First-principles data

compound	space group	system	expt.	theory	average volume per atom [Å3/atom]
NaVS<sub>2</sub>	C2/m, no. 12	-	NaVS2 (R3m): volume = 16.98 Å³/atom (diffraction)	r2SCAN	18.1
CsNaZnS<sub>2</sub>	C2/c, no. 15	-	-	PET-OMAD-S (machine-learned potential)	25.7
Fe<sub>6</sub>Co<sub>2</sub>N	I4/mmm, no. 139	-	-	r2SCAN	11.2
LiMg2InO4	Cmmm	-	-	r2SCAN+rVV10	10.0
TiTa<sub>2</sub>Mo<sub>3</sub>	P4/mmm, no. 123	-	-	EAM (force field)	16.6
BiGa<sub>2</sub>Se<sub>4</sub>	P4/nnc, no. 126	-	-	r2SCAN+rVV10	26.9
silicon(IV) oxide	I-42d, no. 122	-	SiO2 (P3221): volume = 12.56 Å³/atom (diffraction)	r2SCAN+rVV10	14.4
NaAlS<sub>2</sub>	R-3m, no. 166	-	-	r2SCAN	17.8
Co3TlAl2	P4/mmm	-	-	PET-OMat-S (machine-learned potential)	13.2
Sr<sub>2</sub>ScRhO<sub>6</sub>	Fm-3m, no. 225	-	-	r2SCAN	12.7
In<sub>2</sub>HfO<sub>5</sub>	Cmcm, no. 63	-	-	r2SCAN	14.3
Sc2InAl2	P4/mbm	-	-	r2SCAN	20.2
double perovskite Nd<sub>2</sub>MgIrO<sub>6</sub>	-	-	-	r2SCAN	12.1
YGe<sub>3</sub>	Cmcm, no. 63	(100) biaxial strain, ε = -1%	-	r2SCAN	20.4
Zr2CO	R-3m	-	-	r2SCAN	12.7
Heusler ScCu<sub>2</sub>Ga	-	-	volume = 14.59 Å³/atom (diffraction)	r2SCAN	14.4
Ba<sub>4</sub>MgAg	P4/mmm, no. 123	-	-	r2SCAN	47.4
ZrTi2RuN4	R3m	-	-	PBEsol	10.0
MgCo4O8	C2/m	-	-	r2SCAN+U	9.7
Pd<sub>2</sub>CuZn	P4mm, no. 99	-	-	PBEsol	13.4
TlScW<sub>2</sub>O<sub>8</sub>	C2/c, no. 15	-	-	r2SCAN	12.6
Er<sub>4</sub>Os<sub>7</sub>Ge<sub>6</sub>	Im-3m, no. 229	-	-	r2SCAN	16.7
ordered Rb<sub>0.5</sub>Li<sub>0.5</sub>Br	Immm, no. 71	external pressure of 4.5 GPa	Rb0.5Li0.5Br (Cmcm) at ambient pressure: volume = 31.56 Å³/atom (diffraction)	MACE-MPA-0 (machine-learned potential)	27.1
ScTi<sub>2</sub>B<sub>2</sub>N<sub>2</sub>	R-3m, no. 166	-	-	r2SCAN	9.6